DFT results

crystal; space group; case; functional; remark; calculated band gap [eV]; experiment
Sr₂Cu₂Sn; Immm, no. 71; -; r²SCAN; -; 0.00; -
TiCuGa₂; Cmcm, no. 63; -; HSE12; -; 0.00; -
PtMn; P4/mmm; -0.8% uniaxial strain along [001]; r²SCAN+rVV10; -; 0.00; unstrained PtMn (P4/mmm): band gap = 0 eV (metallic, no gap)
In₃AsP₂; Cc, no. 9; -; HSE; -; 1.07; -
TiNbIr₂SiGe; P3m1, no. 156; 1 + 1 superlattice; DFT-LDA; -; 0.00; -
SrMg2As2O8; R-3; -; DD-r²SCANH; -; 7.47; -
ordered Mg₀.₈Zn₀.₂Se; R3m, no. 160; at 1.5 GPa; r²SCAN+D4; -; 2.65; -
Ba₃Cu₂Ga; P3m1, no. 156; -; r²SCAN; -; 0.00; -
C4H6DyFO6; C2/m; -; HSE; 4f levels left out; 6.60; -
Ti₂Pd₂Cu₃; C2/m, no. 12; -; r²SCAN; -; 0.00; -
LaTeSe₂O; P4/nmm, no. 129; -; r²SCAN; -; 0.00; -
Li2TiN2; P-3m1; on the lattice of Li2HfN2; HSE; -; 2.08; -
W; Pm-3n; +1% uniaxial strain along [110], other dimensions held; GGA-PBEsol; -; 0.00; unstrained W (β, Pm-3n): band gap = 0 eV (a metal, no gap)
PbHgF₄; I4/mcm, no. 140; -; HSE; -; 3.39; -
Na₂AuSb; Cmcm, no. 63; -; HSE; -; 0.66; -
CrPt₇; I4/mmm, no. 139; -; WC; -; 0.00; -